First-principles data

formula	space group	system	theory	remark	result	lab value
cubic Y4AlBi	No. 216	-	r²SCAN	-	V/N 29 Å3/atom	-
monoclinic HfZr2SnTe8	No. 10	-	TM	-	mean density of states in a window of roughly ±0.4 eV centred on EF 0.329 states/eV per atom	-
hexagonal Lu5NiPb3(0001) surface	No. 193	no spin	r2SCAN+rVV10	-	work function φ 3.2 eV	-
Pd7InTe2	I4/mmm	-	r²SCAN	-	shortest Pd–Te bond length 2.68 angstrom; shortest Pd–In bond length 2.82 angstrom; nearest-neighbour spacing d(Pd–Pd) 2.82 angstrom	-
YCrO3	Pnma	-	r2SCAN+U	-	Y-site Vzz -7.41 ×10²¹ V/m²; asymmetry parameter of the electric field gradient at Y 0.27; Cr-site Vzz 0.80 ×10²¹ V/m²; asymmetry parameter of the electric field gradient at Cr 0.76; unsigned quadrupole coupling constant (QCC) of Cr 2.91 MHz; highest pure quadrupole resonance frequency of chromium 1.59 MHz	-
cubic Ba2ScSbO6	No. 225	+2.25% biaxial strain in the (001) plane	HSE06	-	calculated minimum direct band gap 5.086 eV	unstrained Ba2ScSbO6 (Fm-3m): band gap = 4.2 eV (powder, diffuse reflectance)
HfZrO4	No. 7	complex of Si on the Hf site and Si on the Hf site (Si_Hf–Si_Hf), an ordered alloy	r²SCAN	the host may rearrange around Si_Hf–Si_Hf(+2)	(2+/+) charge transition level above the VBM 0.17 eV	-
trigonal EuMg2Sb2	No. 164	at 600 K	r2SCAN+rVV10	-	frequency below which phonons contribute 50% of κL in 100 nm grains 57 cm⁻¹; frequency below which phonons contribute 90% of κL in 100 nm grains 97 cm⁻¹	-
Y2WO6	P2/c	-	r²SCAN	-	modulus of rigidity (G) 79.4 GPa; elastic modulus (E) 205 GPa; negative ratio of transverse to axial strain 0.29; ρ_calc 6.79 g/cm^3; bulk modulus B 163 GPa; universal anisotropy 0.18	Y2WO6 (P21/m): density = 6630 kg/m³
tetragonal PtPd2Mg	No. 123	-	PBEsol	-	mean density of states in a window of roughly ±0.4 eV centred on EF 0.821 states/eV per atom	-
orthorhombic Hf2Rh5Ga(201) surface	No. 55	-	r²SCAN	-	work function φ 4.5 eV	-
trigonal SiO2(01-11) with an InI(010) overlayer	-	-	r2SCAN+rVV10 with HSE06 band edges	-	valence band offset Ev(film) − Ev(substrate) 4.20 eV; conduction band offset Ec(film) − Ec(substrate) -2.25 eV	-
tetragonal CuPd2F6	No. 136	-	r²SCAN	-	dE_g/dP -8.0 meV/GPa; calculated ∂Eg/∂(ln V) 0.88 eV; calculated volume deformation potential of the minimum direct band gap 0.55 eV; logarithmic volume derivative of the magnetic moment 0.12; bulk modulus B 111 GPa	-
MgHfCuZn	F-43m	-	optPBE-vdW	-	V/N 17 Å3/atom	-
monoclinic SrSe3	No. 4	-	r2SCAN with spin–orbit coupling	-	spin-splitting energy ΔE (VB) 23 meV; conduction-band spin splitting Δc 76 meV	-
β-Ga2O3	C2/m	C on O's site next to Mg on Ga's site	HSE06	C_O–Mg_Ga(+5) has rearranged away from the named sites; C_O–Mg_Ga(+5) may not be converged; the host may rearrange around C_O–Mg_Ga(+5)	metastable (5+/4+) charge transition level above the VBM 2.33 eV; metastable (5+/4+) charge transition level below the CBM 1.86 eV	-
tetragonal CoGaTeO6	No. 102	-	r2SCAN+U	-	max. longitudinal piezo coefficient e 0.15 C/m²; maximum longitudinal piezoelectric strain coefficient 0.5 pC/N; maximum shear piezoelectric charge constant 1.2 pC/N; hydrostatic d coefficient magnitude 0.2 pC/N; largest longitudinal piezoelectric voltage constant 5.4 mV m/N; highest thickness coupling coefficient k_t² 0.1 %	-
CaY3Ga2	Pmc21	-	r²SCAN	-	V/N 26 Å3/atom	-
tetragonal ScPt2Cu	No. 123	-	r²SCAN	-	density of states at the Fermi level 0.16 per eV per atom	-
cubic EuPdSi	No. 198	-	r²SCAN	-	bulk modulus B0 81 GPa	-
monoclinic CaPd3Sn2	No. 12	-	r²SCAN	-	V/N 21 Å3/atom	-
tetragonal Mg2Pd8As	No. 123	-	r²SCAN	-	worst-axis ρ0λ 14.4 ×10⁻¹⁶ Ω m²	-
rhombohedral Al6Pb5	No. 167	-	HSE06	-	formation energy from the elements 0.3 eV atom⁻¹	-
orthorhombic BaSr3S4	No. 65	-	r2SCAN+rVV10	-	C44 24.3 GPa; C55 50.9 GPa; C66 24.6 GPa	-